Task: estimate the HSE06+D3(BJ) result for rhombohedral In4Se3S (R3m) (+0.5% [11-20] uniaxial strain).
Answer: theoretical band gap 1.21 eV

Q: What does r2SCAN shifted to the HSE06 gap give for orthorhombic LiNdP4N8 (Pnma)?
A: The long-wavelength index of refraction is 2.04, the ε_inf is 4.17, the real part of the complex refractive index at 589 nm is 2.08, the birefringence in the long-wavelength limit is 0.024, the birefringence at 589 nm is 0.028 and the constringence is 41.

Q: What does r2SCAN meta-GGA give for trigonal TlCr2RhO8 (P-3m1)?
A: The shortest Cr–O bond length is 1.60 angstrom, the shortest Rh–O bond length is 1.96 angstrom and the shortest Tl–O bond length is 2.96 angstrom.

Task: estimate the r2SCAN meta-GGA result for orthorhombic InS (Pnnm).
Answer: cell parameter a 4.693 angstrom, b-axis lattice constant 10.67 angstrom and cell parameter along the c axis 3.963 angstrom
Experiment gives it a = 4.443, b = 10.642, c = 3.94 Å (diffraction, on the paper's own axes).

Q: What does r2SCAN meta-GGA give for monoclinic In3GaS4Te2 (Cm) (pressure: 1.5 GPa)?
A: The atomic volume is 27.9 Å3/atom.

Task: estimate the r2SCAN meta-GGA result for orthorhombic Rb4Cd2PbGe (Amm2).
Answer: atomic volume 40.3 Å3/atom

Task: estimate the r2SCAN meta-GGA result for orthorhombic BaLaON (Pca21) (temp. 300 K).
Answer: 50% thermal conductivity accumulation frequency at 100 nm grain size 63 cm⁻¹ and 90% thermal conductivity accumulation frequency at 100 nm grain size 127 cm⁻¹

Task: estimate the DFT (PBEsol) result for monoclinic K2CaZn2Te4 (C2/m).
Answer: vt (polycrystal) 1.657 km/s and elastic-constant Debye temperature TD 173.7 K

Q: What does PET-MAD-S 1.6 (machine-learned potential) give for hexagonal ZrPt2Ga (P63/mmc)?
A: The lowest optical phonon frequency at Γ (imaginary shown as negative) is 61.22 cm⁻¹.

Q: What does AM05 give for beta-Ga2Se3?
A: The atomic volume is 25.1 Å3/atom.
Experimentally, it has a volume of 24.56 Å³/atom (diffraction).

Task: estimate the r2SCAN meta-GGA result for monoclinic CaNb3O8 (Cm).
Answer: heat of formation -2.95 eV atom⁻¹

Q: What does DFT (PBEsol) give for hexagonal FePdS2 (P-6m2) (pressure: 16 GPa)?
A: The cell parameter a is 2.906 angstrom, the density is 7.146 g/cm3, the shortest center-to-vertex distance in the Pd coordination polyhedron is 2.210 angstrom, the maximum first-shell bond length around palladium is 2.210 angstrom and the relative change in volume ΔV/V0 is -10.48 %.

Task: estimate the r2SCAN meta-GGA result for monoclinic CrNb2Se4 (C2/m).
Answer: elastic constant C11 142 GPa, elastic constant C12 42.0 GPa, elastic constant C13 35.1 GPa, elastic constant C22 169 GPa, elastic constant C23 50.6 GPa and elastic constant C33 159 GPa

Task: estimate the WC result for triclinic Ba4Ni7PtP12 (P-1) (remark: doubtful: it includes the strain energy of another functional's geometry).
Answer: heat of formation -0.75 eV atom⁻¹

Q: What does r2SCAN+rVV10 give for hexagonal Ti (10-10)/orthorhombic RuGa2 (010) (remark: this method failed a lab check: work of separation)?
A: The W_sep is 4.35 J/m^2.

Task: estimate the r2SCAN meta-GGA result for rhombohedral MgHgS2 (R3m) (remark: signs depend on the cell's orientation).
Answer: nonlinear optical coefficient d22 29.0 pm/V, nonlinear optical coefficient d33 -21.5 pm/V and nonlinear optical coefficient d31 3.48 pm/V